Within r²SCAN, In2Co2Zr3 [Cmmm] is found to have a largest spin moment within a sphere of 1.21 μB.

Within r²SCAN, IrPdCaO6 [P-31c] is found to have a largest spin moment within a sphere of 1.05 μB.

Within r²SCAN, Co2C [Pnnm] is found to have a largest spin moment within a sphere of 0.69 μB.

RuInCa2O6 [C2/m] was studied in r²SCAN, where its largest spin moment within a sphere equals 1.59 μB.

Mg2CoIrGe2 [Ibam] was studied in r²SCAN, where its largest spin moment within a sphere equals 0.60 μB.

Within r²SCAN+rVV10, Cs3PtO2 [Pnnm] is found to have a largest spin moment within a sphere of 0.39 μB and a best other order less best altermagnet of -1.3 meV per magnetic atom.

RbAuNpTe3 [Cmcm] was studied in r²SCAN+rVV10, where its largest spin moment within a sphere equals 3.37 μB.

PaScRb2Se4 [P2/m] was studied in r²SCAN+rVV10, where its largest spin moment within a sphere equals 1.18 μB.

Within r²SCAN, Zn8Mn [I4/mmm] is found to have a largest spin moment within a sphere of 3.65 μB.

Within r²SCAN+rVV10, VLaSb3 [Pbcm] is found to have a largest spin moment within a sphere of 2.05 μB, a mean spin splitting in the top 1 eV of filled states of 0.051 eV, a mean spin splitting in the bottom 1 eV of empty states of 0.085 eV and a largest spin polarisation of a current of 8 %.

Nb2VFe3 [P63/mmc] was studied in r²SCAN, where its largest spin moment within a sphere equals 2.41 μB and its best other order less best altermagnet equals -263 meV per magnetic atom.

BaCoOS [Cmcm] was studied in r²SCAN, where its largest spin moment within a sphere equals 2.19 μB. Experimentally, BaCoOS (Cmcm) has an ordered moment of 2.75 μB (for Co, at 3.5 K, by neutron diffraction, on a powder).

Within r²SCAN, CoLa2Ge [P2_1/m] is found to have a largest spin moment within a sphere of 1.59 μB.

Ga2Ir2CoTi2Mg [P-4m2] was studied in r²SCAN, where its largest spin moment within a sphere equals 1.63 μB.

Within r²SCAN, Cu6Y2LaBa3O14 [Fmm2] is found to have a largest spin moment within a sphere of 0.51 μB, a mean spin splitting in the top 1 eV of filled states of 0.021 eV, a mean spin splitting in the bottom 1 eV of empty states of 0.013 eV and a best other order less best altermagnet of -0.3 meV per magnetic atom.

Within r²SCAN, Ir2MgO6 [P4_2/mnm] is found to have a largest spin moment within a sphere of 0.38 μB.